{"compound": "SmSr2SbO6", "space_group": "#14", "system": "hydrogen interstitial defect, at the chemical potential limit most favorable to the defect", "method": "r2SCAN with HSE06 band edges", "remark": "further charges may be stable", "formation energy ΔE_f with the Fermi level at the center of the bandgap [eV]": 0.98}
{"compound": "ZrHf2S4Te2", "space_group": "#156", "method": "vdW-DF-C09", "mean density of states in a window of roughly ±0.2 eV centred on E_F [states/eV per atom]": 0.247}
{"compound": "Mn4SiO4(TeO3)Br2", "space_group": "P21/m", "method": "r2SCAN+U+rVV10", "stiffness coefficient c46 [GPa]": 1.9}
{"compound": "Cd2P3Cl", "space_group": "#15", "method": "r²SCAN", "enthalpy of formation [eV atom⁻¹]": -0.5}
{"compound": "Cd3Mg2SeTe4", "space_group": "I-4m2", "system": "at 2 GPa", "method": "M06-SX", "calculated bandgap energy [eV]": 2.2}
{"compound": "Mg2Ag7Zn2", "space_group": "Imm2", "method": "r²SCAN", "imaginary dielectric function ε_2 (interband only) at 3 eV": 5.1, "imaginary dielectric function ε_2 (interband only) at 5 eV": 3.3}
{"compound": "Pa2O5H2", "space_group": "Cmmm", "method": "HSE", "calculated E_g^dir [eV]": 4.33, "calculated E_g (with SOC) [eV]": 3.85, "calculated E_g^dir (with SOC) [eV]": 3.91}
{"compound": "demicheleite-(Br) (BiSBr)", "space_group": "Pnma", "method": "r2SCAN+rVV10", "energy above hull (E_hull) [meV per atom]": 0.0, "E_coh [eV atom⁻¹]": 3.02, "crystallographic density D_x [g cm⁻³]": 6.50, "formation enthalpy with spin-orbit coupling [eV atom⁻¹]": -0.551, "measured": "density = 6.83 g/cm³ (298 K, X-ray), formation enthalpy = -168 kJ/mol (at 298 K, from decomposition pressures)"}
{"compound": "Ga4InAgTe3SSe4", "space_group": "#8", "method": "r²SCAN", "electron effective mass [m_0]": 0.15}
{"compound": "Sr2AgTlBr6", "space_group": "#146", "method": "r2SCAN+rVV10 shifted to the HSE06 gap", "RI (long-wavelength limit)": 1.86, "clamped-ion dielectric permittivity ε(∞)": 3.48, "refractive index at a wavelength of 589 nm": 1.91, "birefringence Δn at long wavelengths": 0.016, "birefringence Δn at 589 nm": 0.017, "Abbe's number": 24}
{"compound": "SnInTe", "space_group": "#166", "method": "r2SCAN+rVV10", "cutoff MFP giving half of the total lattice thermal conductivity at 300 K by the BTE with the r2SCAN meta-GGA [nm]": 79.4, "proportion of heat-carrying phonon scattering due to four-phonon interactions in an r2SCAN BTE calculation at 300 K [%]": 15.8}
{"compound": "AlICl6", "space_group": "#4", "system": "oxygen-on-chlorine substitution, Wyckoff 2a, (x, y, z) = (0.19, 0.81, 0.95), μ_i fixed by the compound's decomposition products", "method": "r2SCAN+rVV10 with HSE06 band edges", "formation energy (charge +1, Fermi level at VBM) [eV]": 0.92, "formation energy (charge 0, Fermi level at VBM) [eV]": 1.10, "formation energy (charge -1, Fermi level at VBM) [eV]": 3.24}